Calculated properties

rhombohedral Mg4Zn3 intermetallic (No. 148) was studied in r2SCAN, where its real dielectric function ε1(633 nm) equals -24 and its imaginary permittivity ε″ at 633 nm equals 18.
rhombohedral Pt6ZnGa8 intermetallic (No. 148) was studied in r2SCAN, where its formation energy per atom equals -0.65 eV/atom.
Within r²SCAN+U, Ba4CaMo3O12 (Immm) is found to have a shear modulus μ of 86.3 GPa, an elastic modulus of 216 GPa, a Poisson ratio of 0.25, a volumetric mass density of 6.26 g/cm3, a bulk modulus of 145 GPa and a universal elastic anisotropy (AU) of 0.12.
Within r2SCAN, orthorhombic Sr4Pd5PtP6 (strontium palladium platinum phosphide) (No. 71) is found to have an elastic constant C11 of 170 GPa, an elastic constant C12 of 64.7 GPa, an elastic constant C13 of 76.7 GPa, an elastic constant C22 of 147 GPa, an elastic constant C23 of 69.3 GPa and an elastic constant C33 of 193 GPa.
Within HSE06+SOC, CB electrons in orthorhombic Ge2S3 (No. 62) is found to have a S (300 K, doping 1e+18 cm⁻³) of -601 μV K⁻¹, a S (300 K, doping 1e+19 cm⁻³) of -403 μV K⁻¹, a S (300 K, doping 1e+20 cm⁻³) of -207 μV K⁻¹ and a S (300 K, doping 1e+21 cm⁻³) of -51 μV K⁻¹.
Within r2SCAN, hexagonal V4InGeC2 (No. 187) is found to have a cell volume per atom of 12.5 A^3/atom.
tetragonal FrNa2SbS4 (No. 121) was studied in r²SCAN+rVV10, where its average volume of francium atoms by Bader partitioning equals 41.0 Å^3, its average volume of sodium atoms by Bader partitioning equals 11.2 Å^3, its average volume of antimony atoms by Bader partitioning equals 18.9 Å^3 and its average volume of sulfur atoms by Bader partitioning equals 39.2 Å^3.
Within HSE06, the (110) facet of ullmannite-type BiIrSe (top layer half a layer of Se, then Ir, from the bulk band edges) is found to have a surface ionization potential of 5.17 eV.
tetragonal Co4PtGe4 (cobalt platinum germanide) (No. 139) was studied in PBEsol, where its volumetric mass density equals 10.46 g/cm3, its mean nearest-neighbour (NN) spacing equals 2.488 Å, its lattice constant a equals 7.901 Å, its length of lattice vector c equals 3.671 Å and its average nearest-neighbor distance at the 12-coordinate Ge site equals 2.643 Å.
Within HSE06, the (100) facet of monoclinic V2MnPd8 intermetallic (No. 12) (d_slab = 13.2 Å) (remark: doubtful: it includes the strain energy of another functional's geometry) is found to have a surface energy of 1.65 J m-2.
hexagonal HfRhIr intermetallic (No. 194) was studied in r2SCAN, where its cell volume per atom equals 15.9 A^3/atom.
Within r²SCAN+rVV10, rhombohedral K2NaEuCl6 (potassium sodium europium chloride) (No. 166) is found to have a me* of 6.10 mₑ.
Within r2SCAN, cubic Nb6RhGa intermetallic (No. 200) is found to have a N(E) within ~0.2 eV of EF of 1.104 states/eV per atom.
Within r2SCAN, tetragonal V2Ni9Al intermetallic (No. 123) is found to have an Al quadrupolar coupling magnitude of 0.201 MHz and a frequency of the uppermost Al NQR line of 0.060 MHz.
SrHf(AsO4)2 (C2/m) was studied in r2SCAN, where its Hf quadrupolar coupling magnitude equals 1453 MHz, its frequency of the uppermost Hf NQR line equals 308 MHz, its electric field gradient Vzz at As equals -7.95 ×10²¹ V/m², its η of the EFG at As equals 0.07, its As quadrupolar coupling magnitude equals 59.8 MHz and its frequency of the uppermost As NQR line equals 29.9 MHz.
Within r²SCAN+rVV10, K2BiScTe4 (P2/m) is found to have a K RMS displacement per axis at 0 K of 0.065 Å, a Bi RMS displacement per axis at 0 K of 0.038 Å, a Sc RMS displacement per axis at 0 K of 0.052 Å and a Te RMS displacement per axis at 0 K of 0.041 Å.
Experiment gives LiBeP (anti-PbFCl type, P4/nmm) a density of 1.98 g/cm³. cubic LiBeP (lithium beryllium phosphide) (No. 216) was studied in r²SCAN+rVV10, where its volumetric mass density equals 2.03 g/cm3, its formation energy ΔEcp relative to the most competing phases equals 79 meV/atom and its cohesive energy equals 3.60 eV/atom.
Ba2RhCuN (P4/mmm) was studied in r²SCAN+rVV10, where its ⟨q_Bader⟩(Ba) equals 1.21 e, its ⟨q_Bader⟩(Rh) equals -0.29 e, its ⟨q_Bader⟩(Cu) equals -0.84 e and its ⟨q_Bader⟩(N) equals -1.29 e.
Within r2SCAN, hexagonal CaRh6SiP3 (No. 187) is found to have a CIELAB lightness of 76, a CIELAB a* of 2, a CIELAB b* of -2 and a C*ab of 3.
Within r²SCAN+rVV10, monoclinic C7H8Br3N (No. 14) is found to have an energy above hull (E_hull) of 160 meV/atom, a cohesive energy of 4.43 eV/atom and a volumetric mass density of 2.44 g/cm3.
Within r2SCAN, orthorhombic VNiPd intermetallic (No. 59) is found to have a cell volume per atom of 12.7 A^3/atom.
rhombohedral TlNi2IrO6 (thallium nickel iridium oxide) (No. 146) was studied in r²SCAN+U, where its unsigned on-site spin magnetic moment (Ni, w/ SOC) equals 1.63 μB, its unsigned on-site spin magnetic moment (Ir, w/ SOC) equals 0.68 μB and its total ms (with SOC) equals 2.18 μB per formula unit.
Within HSE06, Mg2Sn2P3As (C2) is found to have a Debye temperature from elastic constants of 315.1 K.
Within r2SCAN, rhombohedral Ni3AlO6 (nickel aluminum oxide) (No. 146) is found to have a cell volume per atom of 8.9 A^3/atom.
Within HSE06, the (C_O–Ge_Ga) defect complex in β-gallia (No. 12) (remark: shallow levels aren't counted) is found to have a lowest stable charge state q_min of -1 e.
In the lab, LiCuVO4 (Imma) shows a volume of 10.29 Å³/atom (diffraction). Within PBE+D3, orthorhombic lithium copper vanadate is found to have a cell volume per atom of 10.2 A^3/atom.
Within r2SCAN, monoclinic U2RhGe2 (uranium rhodium germanide) (No. 12) is found to have a formation energy per atom of -0.58 eV/atom.
triclinic ZnTiSb2O6 (No. 1) was studied in r2SCAN, where its shear modulus μ equals 28.5 GPa, its elastic modulus equals 73.8 GPa, its Poisson ratio equals 0.29, its volumetric mass density equals 5.54 g/cm3, its bulk modulus equals 50.6 GPa and its universal elastic anisotropy (AU) equals 3.7.
Within r²SCAN+U, the (01-12) facet of rhombohedral BaNi2(AsO4)2 (No. 148) (top layer O, then Ni, from the bulk band edges) is found to have a surface electron affinity of 3.16 eV.
tetragonal Mg2YSi2 (magnesium yttrium silicide) (No. 123) was studied in PET-OMAD-S (machine-learned potential), where its frequency of the lowest Γ-point optical mode (negative values denote imaginary frequencies) equals 137.9 cm⁻¹.
Within r2SCAN, Y4Pt3Zn (Pmm2) is found to have a position of the reflectivity dip of 560 nm and a reflectivity at the dip of 41 %.
Within r2SCAN, tetragonal HfNb4Mn5 intermetallic (No. 123) (remark: metallic, and in good metals electrons carry most of the heat) is found to have a bulk-to-shear modulus ratio of 2.15, a speed of longitudinal sound waves of 6.11 km/s, a speed of sound (transverse waves) of 3.27 km/s, a Debye-averaged speed of sound of 3.65 km/s, a T_Debye of 447 K and a κL,min of 1.2 W/(m·K).